Calculated properties

Compound, Space group, Case, experiment, Theory, Remark, Result
Ti2Ag, I4/mmm, dilute W solute, -, r2SCAN, it replaces Ag, enthalpy of solution at saturation 0.97 eV; volume change -2.5 Å³ per solute atom
AgSn2As3, Cc, -, -, r2SCAN+rVV10, -, average volume per atom 27.4 Å³ per atom
cubic boron phosphide, -, -, band gap = 2.0 eV (300 K), optB88-vdW, -, calculated band gap Eg 1.40 eV
Ti3NbIn2C2, P3m1, -, -, r2SCAN, -, average volume per atom 15.2 Å³ per atom
Ba2InBi2, Cmc21, -, -, r2SCAN+rVV10, -, ρλ product along the least favorable axis 117 ×10⁻¹⁶ Ω m²
diamond-cubic Ge, Fd-3m, Al on Ge's site next to N on Ge's site, -, HSE06, -, Eb (isolated defects minus complex) for (Al(Ge)-N(Ge))[0] from Al(Ge)[-] + N(Ge)[+] 1.28 eV; Eb (isolated defects minus complex) for (Al(Ge)-N(Ge))[2-] from Al(Ge)[-] + N(Ge)[-] 0.90 eV
tungsten digermanide, I4/mmm, -, -, r2SCAN, -, ΔEf 0.13 eV per atom
YTi2Rh3, P4/mmm, -, -, r2SCAN, without LO-TO splitting, highest-frequency Γ mode without LO–TO splitting 289 1/cm